{"formula": "Gd2MgMnO6", "sg": "P21/c", "xc": "PBE", "mass per unit volume [g cm⁻³]": 7.14, "decomposition energy (negative if stable) [meV/atom]": -28, "energy of cohesion [eV per atom]": 5.99}
{"formula": "monoclinic WBr2Cl2", "sg": "P2/c, monoclinic", "xc": "r²SCAN", "magnetic moment per atom [μ_B/atom]": 0.4}
{"formula": "tetragonal YSc2N3", "sg": "I4/mmm, tetragonal", "xc": "PET-OMAD-S (machine-learned potential)", "remark": "without LO-TO splitting", "maximum zone-center phonon frequency (no LO-TO splitting) [cm-1]": 602}
{"formula": "cadmium thiogallate (CdGa2S4)", "case": "at 1.5 GPa", "xc": "TASK", "hole effective mass (harmonic mean over directions) [m_0]": 0.548, "lab value": "CdGa2S4 (I-4) at ambient pressure: hole mass 0.59 m_e (single crystal, 10 K, analysis of measured exciton spectra)"}